{"compound": "RbKO", "space_group": "R-3m", "method": "r2SCAN+rVV10", "crystallographic density Dx [g/cm³]": 3.14, "decomposition energy (negative if stable) [meV per atom]": 43, "atomisation energy per atom [eV atom⁻¹]": 2.66}
{"compound": "Hf2Si", "space_group": "I4/mcm", "method": "PET-OMAD", "(∂P/∂T)_V at 300 K (MLIP) [MPa/K]": 3.74}
{"compound": "Y3GaS6", "space_group": "Cmc2_1", "method": "GW (G₀W₀@r2SCAN)", "calculated band gap Eg [eV]": 3.59, "observed": "band gap 2.88 eV (powder, optical absorption edge)"}
{"compound": "CeIr2B2", "space_group": "I4/mmm", "method": "LDA", "cell volume per atom [Å3/atom]": 13.9, "observed": "CeIr2B2 (Fddd): volume 15.02 Å³/atom (diffraction)"}
{"compound": "ordered Ga0.5Al0.5Te", "space_group": "Pmn2_1", "method": "r²SCAN", "crystallographic density Dx [g/cm³]": 4.43, "decomposition energy (negative if stable) [meV per atom]": 101, "atomisation energy per atom [eV atom⁻¹]": 3.10}
{"compound": "Ca4Bi3Sb", "space_group": "Pm-3m", "method": "r²SCAN", "crystallographic density Dx [g/cm³]": 5.55, "decomposition energy (negative if stable) [meV per atom]": 282, "atomisation energy per atom [eV atom⁻¹]": 2.91, "DOS(EF) [per eV per atom]": 1.45}
{"compound": "Cs2LaGaBr6", "space_group": "R-3", "method": "r²SCAN", "cell volume per atom [Å3/atom]": 40.8}
{"compound": "TiRuCN", "space_group": "P3m1", "method": "PBEsol", "D(E) averaged from about 0.2 eV below to about 0.2 eV above EF [states/eV per atom]": 0.361, "average electron speed at the Fermi level [10⁵ m/s]": 3.953, "intraband plasma frequency ωp (isotropic average) [eV]": 3.935, "unscreened plasma energy in the basal plane [eV]": 4.364, "ħω_p,c [eV]": 2.893, "direction-averaged ρλ [10⁻¹⁶ Ω m²]": 14.33}
{"compound": "K5PdSbH2", "space_group": "P4/mmm", "method": "r2SCAN with spin-orbit coupling", "conduction-band-edge spin splitting calculated with r²SCAN [meV]": 0.000, "r2SCAN spin splitting at the valence band maximum [meV]": 0.000, "r²SCAN linear spin-splitting constant α_CBM [eV Å]": 0.00, "r2SCAN k-linear spin-splitting coefficient at the VBM [eV Å]": 0.00, "valley splitting at the valence band maximum (r2SCAN) [meV]": 0.000}
{"compound": "BeZnSe2", "space_group": "P3m1", "method": "PBEsol", "formation energy [eV atom⁻¹]": -0.69}
{"compound": "PdHg4", "space_group": "Im-3m", "method": "r²SCAN", "line resistivity at 8 nm linewidth and 300 K (square cross-section, r2SCAN) [μΩ·cm]": 46.5}
{"compound": "NbC", "space_group": "P-6m2", "method": "PET-OMAD-S (machine-learned potential)", "cell volume per atom [Å3/atom]": 11.3, "observed": "NbC (Fm-3m): volume 11.16 Å³/atom (diffraction)"}
{"compound": "Ba2CaHg", "space_group": "P4/mmm", "method": "r²SCAN", "magnetization M [μB per atom]": 0.00}
{"compound": "CaF2", "space_group": "Fm-3m", "system": "+2% biaxial strain in the (111) plane", "method": "PET-OMat-S (machine-learned potential)", "κl,avg (300 K) [W/m-K]": 4.933, "κL perpendicular to c at 300 K [W/m-K]": 4.631, "lattice thermal conductivity in the c direction at 300 K [W/m-K]": 5.539, "isotropic average of the lattice thermal conductivity tensor at 300 K in the absence of isotopic disorder [W/m-K]": 4.945, "observed": "unstrained CaF2 (Fm-3m): thermal conductivity 9.71 W/(m K) (298 K), thermal conductivity 9.7 W/(m K)"}
{"compound": "RbScO2", "space_group": "P63/mmc", "method": "HSE06", "formation energy [eV atom⁻¹]": -2.77}
{"compound": "Mg2ZnO3 (001)", "space_group": "Immm", "system": "d_slab = 13.6 Å", "method": "PW91", "surface EA [eV]": 2.63}
{"compound": "cubic BAs", "space_group": "F-43m", "method": "PET-OMAD-S (machine-learned potential)", "arithmetic mean of the Voigt and Reuss shear moduli [GPa]": 107.7, "Hill Young's modulus EH [GPa]": 254.7, "elastic stiffness constant C11 [GPa]": 243.3, "elastic stiffness constant C12 [GPa]": 78.91, "elastic stiffness constant C44 [GPa]": 129.1, "maximum zone-centre vibrational frequency of the computational cell [cm⁻¹]": 727.5, "observed": "shear modulus 128 GPa (zinc blende, single crystal, from measured elastic constants), Young's modulus 388 GPa (cubic, single crystal), C11 291 GPa (single crystal, 295 K, picosecond interferometry), C12 79.5 GPa (zinc blende, single crystal, from C11 and literature bulk modulus), C44 149 GPa (zinc blende, single crystal, 300 K, picosecond ultrasonics with literature bulk modulus)"}
{"compound": "GaAlN2", "space_group": "R3m", "method": "PBE", "hole effective mass (harmonic mean over directions) [mₑ]": 0.507}
{"compound": "ε-GaTe", "system": "2D sheet, 3-layer stack", "method": "vdW-DF2", "surface ionization energy [eV]": 4.85, "observed": "GaTe (C2/m): surface ionisation energy 4.95 eV"}
{"compound": "UWO6", "space_group": "R-3", "system": "(01-12) surface", "method": "HSE06, with the vacuum from r2SCAN+rVV10", "surface ionization potential from the HSE06 hybrid functional [eV]": 9.67, "HSE06 electron affinity of the most stable surface [eV]": 6.46}
{"compound": "Hf2W2C3", "space_group": "R-3m", "method": "PET-OMat-S (machine-learned potential)", "elastic stiffness constant C44 [GPa]": 58.14}
{"compound": "Sc5Re2O12", "space_group": "C2/m", "method": "PBE", "crystallographic density Dx [g/cm³]": 5.92, "decomposition energy (negative if stable) [meV per atom]": 54, "atomisation energy per atom [eV atom⁻¹]": 6.69}
{"compound": "Ga2TeS2", "space_group": "I4_1md", "method": "r²SCAN", "high-frequency dielectric constant": 6.02}
{"compound": "hexagonal TiB2", "system": "-2.4% axial strain in the [1-100] direction", "method": "r²SCAN", "lowest Γ-point phonon frequency excluding acoustic modes (imaginary reported as negative) [cm⁻¹]": 514.0, "electron-phonon coupling constant λ": 0.110, "electron mean free path λ (300 K) [nm]": 41.19}